According to PBEsol, Hf1 O4 Zr1 (space group #88) (biaxially strained by +1% in the (001) plane) has a mean high-frequency relative permittivity of 5.378, an orientationally averaged refractive index in the long-wavelength limit of 2.319 and a ne − no of -0.140.
According to r2SCAN, Ru1 S3 U1 (space group #62) has a barycentre of the filled part of the S 3p band referenced to the valence band edge Ev of -4.08 eV.
According to r2SCAN, Ga1 Ni2 Pt6 (space group #136) has a magnetic polarization J of 0.22 T and a spin polarization at EF of -30 %.
At the r2SCAN level, the (131) surface of Y3Ir2PdIn2Sn (space group Amm2) (ending in 2 Ir over 2 Y) shows a work function of 3.8 eV.
At the PBEsol level, As2 S1 Sc3 (space group #71) shows a calculated VBM–CBM gap of 0.0 eV.
In the lab, Rb1 Sb1 (P212121) shows a density of 4.08 g/cm³ (X-ray). At the r²SCAN+rVV10 level, Rb1 Sb1 (space group #14) shows a density of 4.16 g/cm^3, a formation energy ΔEcp relative to the most competing phases of -43 meV atom⁻¹ and an E_coh of 2.38 eV per atom.
At the HSE06 level, interfacial gallium impurity on germanium lattice sites, NiGe(001) on Ge(001) (sheet concentration of 1.03×10¹⁴ atoms/cm²) (remark: the contact is strongly strained; an idealized interface; the same calculation in r2SCAN failed its lab check) shows an impurity energy at the interface relative to the Ge interior of -0.77 eV, an interface segregation energy with respect to a bulk-like site in NiGe of -0.29 eV and a dopant energy difference (NiGe interior minus Ge interior) of -0.48 eV.
According to r2SCAN, Mn4Co5Zn (space group P4/mmm) has a shear modulus G of 105 GPa, an elastic modulus of 265 GPa, a Poisson's coefficient ν of 0.26, a density of 8.37 g/cm^3, a K of 188 GPa and a universal anisotropy factor AU of 0.64.
According to r²SCAN+rVV10 with HSE06 band edges, Br vacancy in WOBr4 (space group I4) (in equilibrium with the phases into which the crystal would decompose) (remark: further charges may be stable) has a midgap formation energy of 0.39 eV.
According to r2SCAN, In1 Ir2 Zr2 (space group #127) has a reflectance (λ = 450 nm) of 47 %, a reflectance (λ = 550 nm) of 52 %, a reflectance (λ = 633 nm) of 52 % and a reflectance (λ = 650 nm) of 52 %.
At the r2SCAN level, Cd1 Hg3 Se6 Zn2 (space group #1) (remark: doubtful: two programs disagree under PBEsol) shows a V/N of 27 Å³ per atom.
According to r²SCAN with HSE06 band edges, Y-site Dy in O12 Te1 Y6 (space group #148) (under the most favorable growth conditions for the defect) (remark: further charges may be stable) has an energy of formation for net charge 0 with the electron chemical potential at the VBM of 0.07 eV.
At the r²SCAN with HSE06 band edges level, O-site F in Al2 Ge2 O7 (space group #15) (Wyck. 4e, frac. coords [0, 0.67, 0.25]) shows a charge-state transition level (-/+) referenced to the VBM of 3.86 eV and a charge-state transition level (-/+) under the CBM of 1.76 eV.
At the HSE06 level, As2 Au1 Ge1 (space group #12) (under 10 GPa pressure) shows a lowest Γ-point phonon frequency excluding acoustic modes (imaginary reported as negative) of 55.12 1/cm.
At the r2SCAN level, Ba3 O9 Sc4 (space group #166) shows a Ba 5p orbital occupancy per atom of 5.9, a barycentre of the filled part of the Ba 5p band referenced to the valence band edge Ev of -10.90 eV, a Sc 3d orbital occupancy per atom of 1.3, a barycentre of the filled part of the Sc 3d band referenced to the valence band edge Ev of -2.20 eV, an O 2p orbital occupancy per atom of 5.1 and a barycentre of the filled part of the O 2p band referenced to the valence band edge Ev of -1.63 eV.
According to r2SCAN, a (110)-oriented surface of In2 Sb4 Sn1 Zn1 (space group #121) has a surface energy γ of 0.5 J/m^2.
In experiments on Al1 C3 Ta4 (P63/mmc), the volume is 12.64 Å³/atom (293 K, diffraction). At the r²SCAN, at 300 K with vibrations level, Al1 C3 Ta4 (space group #194) shows a V/N of 13 Å³ per atom.
At the r2SCAN level, YAu2Zn6 (space group P4/mmm) shows a reflectance (λ = 450 nm) of 61 %, a reflectance (λ = 550 nm) of 69 %, a reflectance (λ = 633 nm) of 68 % and a reflectance (λ = 650 nm) of 67 %.
At the r²SCAN+rVV10 shifted to the HSE06 gap level, C16H8S4Se4 (space group #2) shows a principal refractive index at 589 nm (axis inclined 45° to c) of 1.93, a n(589 nm) at 38° from the b axis of 2.12 and a refractive index for 589 nm light polarised at an angle of 44° to the a-axis of 2.20.
According to r2SCAN, B1 Ca2 Ga1 Pt6 (space group #166) has an interband part of Im ε(ω) at a photon energy of 3 eV of 12 and an interband part of Im ε(ω) at a photon energy of 5 eV of 5.6.
As measured, ZnSe (zinc blende, F-43m) has a highest zone-centre phonon of 205 cm⁻¹ (powder, 300 K, Raman scattering). At the LDA level, wurtzite ZnSe (space group #186) (remark: without LO-TO splitting) shows a highest Γ-point phonon frequency of 222 1/cm.
When SnSSe (alloy, P-3m1) is measured, the band gap is 1.59 eV (nanostructure, diffuse reflectance). At the r²SCAN+rVV10 level, 1T-SnSSe shows a calculated VBM–CBM gap of 1.2 eV.
According to r2SCAN, Sn3 Sr2 (space group #127) has a ρλ product along the least favorable axis of 28.1 ×10⁻¹⁶ Ω m².
At the r2SCAN level, Ca3 In1 Sn3 (space group #12) shows a Bader partial charge averaged over Ca sites of 1.36 e, a Bader partial charge averaged over In sites of -0.40 e and a Bader partial charge averaged over Sn sites of -1.23 e.